Computed values

Q: What does r2SCAN meta-GGA give for V3Zn2N in P4132?
A: The vibrational entropy S_vib at T = 50 K is 4.2 J/(mol K), the vibrational entropy S_vib at T = 100 K is 26.4 J/(mol K), the vibrational entropy S_vib at T = 200 K is 83.4 J/(mol K), the vibrational entropy S_vib at T = 298 K is 130.2 J/(mol K), the vibrational entropy S_vib at T = 600 K is 224.4 J/(mol K) and the vibrational entropy S_vib at T = 1000 K is 298.8 J/(mol K).

Q: What does r2SCAN+rVV10 give for amorphous Ti85La10Zr5 oxide (remark: a learned potential made the glass)?
A: The phonon entropy at room temperature is 2.13 k_B per atom and the energy of zero-point motion is 72.9 meV atom⁻¹.

Q: What does PBEsol+DMFT give for Sr2MoO4 in Fmmm?
A: The electronic specific-heat coefficient γ is 12.285 mJ/(mol K²).
Measurements on Sr2MoO4 (I4/mmm) find a Sommerfeld coefficient of 11.97 mJ/(mol K²) (below 10 K, by heat-pulse calorimetry, on a polycrystal).

Q: What does r2SCAN meta-GGA give for MnCoSi in P-62m?
A: The energy above hull (E_hull) is 24 meV atom⁻¹, the E_coh per atom is 4.65 eV atom⁻¹, the electronic DOS g(EF) is 0.51 per eV per atom, the unrenormalised electronic heat capacity coefficient is 3.63 mJ/(mol K²) and the ρ is 6.55 g/cc.

Task: estimate the r2SCAN meta-GGA result for A15 Mo3Sn.
Answer: vibrational entropy S_vib at T = 50 K 7.2 J/(mol K), vibrational entropy S_vib at T = 100 K 34.0 J/(mol K), vibrational entropy S_vib at T = 200 K 85.2 J/(mol K), vibrational entropy S_vib at T = 298 K 121.2 J/(mol K), vibrational entropy S_vib at T = 600 K 188.8 J/(mol K) and vibrational entropy S_vib at T = 1000 K 239.2 J/(mol K)

Q: What does r2SCAN+rVV10 give for Ni2SbTe in P-3m1?
A: The energy above hull (E_hull) is 95 meV atom⁻¹, the E_coh per atom is 3.94 eV atom⁻¹, the electronic DOS g(EF) is 0.58 per eV per atom, the unrenormalised electronic heat capacity coefficient is 5.48 mJ/(mol K²), the ρ is 8.03 g/cc and the formation energy E_f calculated with spin–orbit coupling (SOC) is -0.152 eV atom⁻¹.

Task: estimate the r2SCAN meta-GGA result for Ta5B2P in I4/mcm.
Answer: energy above hull (E_hull) 0.0 meV atom⁻¹, E_coh per atom 7.77 eV atom⁻¹, electronic DOS g(EF) 0.17 per eV per atom, unrenormalised electronic heat capacity coefficient 3.28 mJ/(mol K²), ρ 14.58 g/cc and formation energy E_f calculated with spin–orbit coupling (SOC) -0.834 eV atom⁻¹

Task: estimate the r2SCAN meta-GGA result for Ti6ZnIn5 in Cmmm.
Answer: energy above hull (E_hull) 6 meV atom⁻¹, E_coh per atom 3.73 eV atom⁻¹, electronic DOS g(EF) 0.34 per eV per atom, unrenormalised electronic heat capacity coefficient 9.6 mJ/(mol K²) and ρ 6.89 g/cc